Q: What does DFT-LDA give for orthorhombic Ba₂SrY in Pmmm?
A: The calculated electronic band gap is 0.00 eV.

Task: estimate the HSE12 result for rhombohedral Al₂Ga₃Ru in R3̄m.
Answer: calculated electronic band gap 0.00 eV

Task: estimate the DFT (PBEsol) result for rhombohedral AuBa₂Si in R3m.
Answer: calculated electronic band gap 0.00 eV

Task: estimate the HSE06 hybrid DFT result for monoclinic Bi₂O₁₀Se₃ in C2/c.
Answer: calculated electronic band gap 4.97 eV

Task: estimate the r2SCAN+D3(BJ) result for rhombohedral AlInO₆SnSr in R3 (+1% biaxial strain in the (11-20) plane).
Answer: calculated electronic band gap 3.43 eV

In the lab, unstrained GeS2 (amorphous) shows an optical gap of 3.07 eV (298 K, Tauc gap).
Task: estimate the MS0 result for tetragonal germanium(IV) sulfide in I4̄2d (+2% biaxial strain in the (100) plane, other dimensions held).
Answer: calculated electronic band gap 3.32 eV

Task: estimate the DD-r2SCANH with spin-orbit coupling result for Sr6GaN5 in P63/mcm.
Answer: calculated electronic band gap 1.55 eV

Task: estimate the HSE06 hybrid DFT result for Hf3ZrO8 in P-1.
Answer: calculated electronic band gap 5.69 eV

Task: estimate the HISS result for orthorhombic AgLiTe in Pnma (on the lattice of NaLiTe).
Answer: calculated electronic band gap 1.91 eV

Task: estimate the HSE06 hybrid DFT result for tetragonal NiTi₂ in I4/mmm.
Answer: calculated electronic band gap 0.00 eV

Task: estimate the HSE06 hybrid DFT result for CeGe2O6 in C2/c.
Answer: calculated electronic band gap 3.96 eV

Task: estimate the r2SCAN meta-GGA result for monoclinic Ag₂CaSn₂ in C2/m.
Answer: calculated electronic band gap 0.00 eV

Q: What does DD-PBE0 give for orthorhombic F₃NS in Pnma?
A: The calculated electronic band gap is 9.63 eV.

Task: estimate the r2SCAN meta-GGA result for orthorhombic BiSnTi in Fddd.
Answer: calculated electronic band gap 0.00 eV

Q: What does HSE06 hybrid DFT give for CaIrCoSi2 in I-4m2?
A: The calculated electronic band gap is 0.00 eV.

Q: What does r2SCAN meta-GGA give for tetragonal GeP₄SiZn₂ in I4̄?
A: The calculated electronic band gap is 1.39 eV.

Q: What does HSE06 hybrid DFT give for Cs4Au2BiP in Amm2?
A: The calculated electronic band gap is 1.52 eV.

Task: estimate the HSE06 hybrid DFT result for tetragonal magnesium boron nitride in P4/mmm (+2.4% uniaxial strain along [001], other dimensions held).
Answer: calculated electronic band gap 1.40 eV

When AgAlO2 (orthorhombic β, Pna21) is measured, the band gap is 2.95 eV.
Task: estimate the DFT-LDA result for AgAlO2 in P63/mmc.
Answer: calculated electronic band gap 1.49 eV

Task: estimate the DD-RSH-CAM result for rhombohedral H₂SSe₃V₂ in R3m.
Answer: calculated electronic band gap 1.55 eV

Task: estimate the HSE06 hybrid DFT result for orthorhombic Al₈AsN₂P₄Sb in Fmm2.
Answer: calculated electronic band gap 0.83 eV

Task: estimate the an optimally tuned hybrid with spin-orbit coupling result for monoclinic vanadyl arsenate in P2₁/c.
Answer: calculated electronic band gap 4.79 eV

Q: What does HSE06 hybrid DFT give for orthorhombic LiNaS₄Y₂ in Imma?
A: The calculated electronic band gap is 3.00 eV.

Q: What does HSE06 hybrid DFT give for monoclinic C₁₀H₁₈Al₂N₂O₁₂ in C2?
A: The calculated electronic band gap is 6.62 eV.

Q: What does HSEsol give for orthorhombic Cd₂GeP₄Sn in Aem2?
A: The calculated electronic band gap is 0.80 eV.

When Bi2Te2S (R-3m) is measured, the band gap is 0.22 eV (polycrystal, from the Seebeck coefficient against temperature).
Task: estimate the HSE06 hybrid DFT result for tetradymite (Bi2Te2S) in R-3m.
Answer: calculated electronic band gap 0.80 eV

Task: estimate the r2SCAN meta-GGA result for cubic F₆Fr₂NaSb in Fm3̄m.
Answer: calculated electronic band gap 4.63 eV

Task: estimate the r2SCAN+U+rVV10 result for TiICl2 in P-1.
Answer: calculated electronic band gap 1.61 eV

Task: estimate the HSE06 hybrid DFT result for monoclinic H₃O₂P in C2.
Answer: calculated electronic band gap 6.79 eV

Q: What does r2SCANh give for red bronze KMo₃O₉?
A: The calculated electronic band gap is 1.13 eV.

Task: estimate the HSE06 hybrid DFT result for triclinic BrErMoO₄ in P1̄ (remark: 4f levels left out).
Answer: calculated electronic band gap 2.99 eV

Task: estimate the PBEsol+SOC result for Nb3Mn in P4/nmm (remark: not the ground state).
Answer: calculated electronic band gap 0.00 eV